Experimental results

As measured, CrSb (hexagonal, P63/mmc, 4 atoms per cell) is found to have a cell volume of 80 Å³.

SiU3 (tI16, I4/mcm, Z = 4) was studied experimentally, and its cell volume equals 316 Å³.

Sr2Sn (Pnma, 12 atoms per cell, diffraction) was studied experimentally, and its cell volume equals 455 Å³.

C8H5Br3FNO (P-1, Z = 2, 296 K, diffraction) was studied experimentally, and its cell volume equals 539 Å³.

As measured, Co2MnAl (Fm-3m, Z = 4) is found to have a cell volume of 191 Å³.

C15H23NO5 (P1, Z = 1, 120 K, diffraction) was studied experimentally, and its cell volume equals 382 Å³.

As measured, HoNi2B2C (body-centred tetragonal, I4/mmm, 12 atoms per cell, 300 K, neutron powder diffraction profile refinement) is found to have a cell volume of 130 Å³.

As measured, KMoP2O8 (P21/c, Z = 4, diffraction) is found to have a cell volume of 685 Å³.

As measured, Hg6P4PbCl6 (P213, 68 atoms per cell, 293 K, diffraction) is found to have a cell volume of 1680 Å³.

ScAsO4 (zircon, I41/amd, 24 atoms per cell) was studied experimentally, and its cell volume equals 275 Å³.

CaMn2As2 (P-3m1, Z = 1, X-ray diffraction) was studied experimentally, and its cell volume equals 109 Å³.

As measured, Ca3H2Pb (Cmcm, Z = 4, 296 K, diffraction) is found to have a cell volume of 539 Å³.

As measured, Ca2B5H2ClO10 (Cc, 80 atoms per cell, diffraction) is found to have a cell volume of 818 Å³.

As measured, Al2Ge2O7 (C2/c, 44 atoms per cell, diffraction) is found to have a cell volume of 501 Å³.

As measured, W (Pm-3n, 8 atoms per cell, diffraction) is found to have a cell volume of 131 Å³.

As measured, MoPH3O7 (P21/m, Z = 2, diffraction) is found to have a cell volume of 280 Å³.

Hf2Al (CuAl2 type, I4/mcm, 12 atoms per cell) was studied experimentally, and its cell volume equals 248 Å³.

As measured, NiO (rock salt, Fm-3m, Z = 4, XRD) is found to have a cell volume of 73 Å³.

As measured, HgBa2CaCu2O6 (Hg-1212, P4/mmm, Z = 1) is found to have a cell volume of 189 Å³.

As measured, C6H7O2N3 (P21/c, Z = 4, 293 K, diffraction) is found to have a cell volume of 655 Å³.

As measured, KVOF3 (Pnma, 48 atoms per cell, single crystal, 173 K, single-crystal X-ray diffraction) is found to have a cell volume of 709 Å³.

As measured, Zn(OH)2 (α, CdI2 type (C6), P-3m1, 5 atoms per cell) is found to have a cell volume of 41 Å³.

Ta2N3 (Pnma, 20 atoms per cell, powder X-ray diffraction) was studied experimentally, and its cell volume equals 198 Å³.

As measured, AuSeBr (Pnma, Z = 8, diffraction) is found to have a cell volume of 610 Å³.

As measured, MgPr (B2 (CsCl type), Pm-3m, Z = 1) is found to have a cell volume of 58 Å³.

ScN (face-centred cubic, Fm-3m, 8 atoms per cell) was studied experimentally, and its cell volume equals 91 Å³.

LaH2 (fcc, Fm-3m, 12 atoms per cell) was studied experimentally, and its cell volume equals 182 Å³.

HPbC2SN3 (Pbca, 64 atoms per cell, 296 K, diffraction) was studied experimentally, and its cell volume equals 979 Å³.

SrHfS3 (Pnma, Z = 4, single crystal, 300 K, single-crystal XRD) was studied experimentally, and its cell volume equals 449 Å³.

As measured, Lu (hcp, P63/mmc, 2 atoms per cell) is found to have a cell volume of 58 Å³.

As measured, CsHoSiS4 (P212121, Z = 4, powder XRD refinement) is found to have a cell volume of 742 Å³.

RbNa2BO3 (Pmmn, Z = 2, diffraction) was studied experimentally, and its cell volume equals 193 Å³.